compound; space group; case; functional; calculated Eg (direct) [eV]; experiment
3C-silicon carbide; F-43m; biaxially strained by -1.2% in the (001) plane; HSE06@PBE; 5.761; unstrained SiC (3C, F-43m): smallest direct gap 6.0 eV (298 K)
Ca2BiVO6; I4/m; -; GGA-PBEsol; 0.685; -
ZnSiN2; R3m; -1.5% biaxial strain in the (0001) plane; HSE06@PBE; 2.273; -
strontium oxide (SrO); P4/nmm; -; GGA-PBEsol; 3.123; SrO (NaCl structure, Fm-3m): smallest direct gap 5.79 eV (2 K, at X)
cubic perovskite barium zirconate; -; biaxially strained by +1.5% in the (001) plane; HSE06@PBE; 5.118; unstrained BaZrO3 (cubic perovskite, Pm-3m): smallest direct gap 5.3 eV (Gamma-Gamma)
In3Al3Sb3PAs2; Cm; pressure: 0.5 GPa; mBJ; 0.652; -
RbLiO; P4/nmm; -; LDA; 2.216; -
Ga2AlN3; Imm2; -; LDA; 2.830; Ga2AlN3 (alloy, P63mc): band gap 4.09 eV (film, photoluminescence peak)